Sr2FeMoO6 (space group P4/mmm) | DFT-r2SCAN | V/N 12 Å3/atom [experiment: Sr2FeMoO6 (I4/mmm): volume = 12.28 Å³/atom (diffraction)]
BeICl (space group C2/c, No. 15) | r2SCAN+rVV10 | V/N 29 Å3/atom
LaPtAs (space group P6₃/mmc, No. 194) | the RPA on formation and cohesion (on PBEsol's orbitals) | RPA formation energy -1.35 eV/atom
HgZn₂PSb (space group P4mm, No. 99) | PET-OMat-S (machine-learned potential) | E_f 0.1 eV/atom
Na₂MgNiF₆ (space group Pc, No. 7) | r2SCAN+U | V/N 12 Å3/atom
Cs₂InTe₂Se₂ (space group P4̄m2, No. 115) | r2SCAN+rVV10 | V/N 36 Å3/atom
lanthanum yttrium oxide (space group P3m1, No. 156) | HSE06@PBE | calculated minimum direct band gap 6.225 eV
Ti₄Fe₂SiP₂ (space group Amm2, No. 38) | DFT-PBE | E_f -0.9 eV/atom
LiMgCl3 (space group R-3) | r2SCAN+rVV10 | ρ_calc 2.32 g/cm^3 | energy of cohesion 3.65 eV/atom
ordered Ge₀.₂₅Si₀.₇₅ (space group R3m, No. 160), +2% equibiaxial strain in (0001) | GFN1-xTB (tight binding) | energy difference ΔE with respect to the unstrained lattice 9.105 meV/atom | average in-plane stress (tensile positive) 3.113 GPa
Mn(OH)Br (space group P3m1) | r2SCAN+rVV10 | highest magnetic moment on any atom 4.21 Bohr magnetons | μ0M 0.00 T | ferromagnetic stabilization energy relative to the lowest competing magnetic order -8.3 meV per magnetic atom
Tl2ZnCl4 (space group P21/c) | r2SCAN+rVV10 | E_f -1.3 eV/atom
cadmium metagermanate ilmenite (space group R3̄, No. 148) | r2SCAN, with polar phonons by Feynman's polaron | effective mass of the large electron polaron 0.278 mₑ
Pb₂CdO₂Cl₂ (space group C2/m, No. 12) | r2SCAN+rVV10 | net spin moment 0.0 μB per atom
YRu₂Ge₂ (space group I4/mmm, No. 139) | DFT-r2SCAN | E_f -0.7 eV/atom
ordered CdS₀.₈₇₅Se₀.₁₂₅ (space group P3m1, No. 156) | DFT-PBE (remark: doubtful: it includes the strain energy of another functional's geometry) | E_f -0.6 eV/atom
NiCoS₄ (space group P2/m, No. 10) | DFT-r2SCAN | V/N 15 Å3/atom
5 µm wurtzite AlGaN₂ layer with a doping concentration of 2.3×10¹⁶ cm⁻³ | PBE electron-phonon scattering with PBE bands corrected to HSE06, in an energy-diffusion equation | electron drift velocity at breakdown 0.838 10⁷ cm/s
La3TiBi2Sb3 (space group P63/mcm) | a learned potential, quasi-harmonic to first order, on a structure that the potential relaxed and DFT didn't | average linear thermal expansion coefficient at 300 K (machine-learning potential) 13.2 10⁻⁶/K | mean αL (ML potential, 300–1000 K) 13.4 10⁻⁶/K | average Grüneisen parameter at 300 K from a machine-learning potential 1.75 | thermal pressure coefficient αK_T at 300 K (MLIP) 2.53 MPa/K | axial thermal expansivity along a at T = 300 K using a machine-learned force field 13.3 10⁻⁶/K | b-axis CTE at 300 K (ML potential) 13.3 10⁻⁶/K
SrCaReC₂ (space group Pnma, No. 62) | DFT-r2SCAN | net spin moment 0.0 μB per atom
CrCoP (space group Pnma, No. 62) | DFT-r2SCAN | shear modulus μ 110 GPa | modulus of elasticity 273 GPa
LiErSe₂ (space group R3̄m, No. 166) | DFT-HSE06 (remark: 4f levels left out) | calculated minimum direct energy gap 3.69 eV
CdMgTe2 (space group R3m) | DFT-PBEsol | elastic Debye temperature θD 168.7 K
hexagonal La2O3 (space group P-3m1), -0.5% uniaxial strain along [11-20] | DFT-PBEsol | cell parameter a 3.909 Å | c-axis lattice parameter 6.044 Å | ρ_calc 6.793 g/cm^3 | nearest-neighbor distance averaged over all atoms 2.414 Å | shortest center-to-vertex distance in the O coordination polyhedron 2.346 Å | longest O–neighbour distance in the first coordination sphere 2.716 Å [experiment: unstrained La2O3 (hexagonal, P-3m1): a = 3.937, c = 6.13 Å, density = 6.51 g/cm³ (X-ray)]
magnesium cyanamide (space group R3̄m, No. 166) | r2SCAN, averaged at 300 K | average hole effective mass 1.58 mₑ
Ni3InN (space group Pm-3m) | DFT-r2SCAN | ρ_calc 8.96 g/cm^3 | E_compound − E_competing phases -37 meV/atom | energy of cohesion 4.37 eV/atom | D(EF) 0.30 per eV per atom
CaPd₃ (space group Pm3̄m, No. 221) | BEEF-vdW | ρ_calc 8.22 g/cm^3 | D(EF) 0.80 per eV per atom
Ca₂ZrSi₃O₁₀ (space group P1̄, No. 2) | DFT-r2SCAN | V/N 11 Å3/atom
MgZrS₂ (space group P6₃/mmc, No. 194) | DFT-r2SCAN | E_f -1.7 eV/atom
tungsten dioxydibromide (space group Cc, No. 9) | optB86b-vdW | energy of exfoliation 15.9 meV Å⁻²
U₂CrMn₃ (space group Ama2, No. 40) | DFT-PBE | highest magnetic moment on any atom 0.59 Bohr magnetons | μ0M 0.05 T | absolute spin polarisation at the Fermi level 11 % | ferromagnetic stabilization energy relative to the lowest competing magnetic order 6 meV per magnetic atom
MgZnSi₂O₆ (space group Cm, No. 8), +1% equibiaxial strain in (100) | rigid-ion Morse (force field) | V/N 10 Å3/atom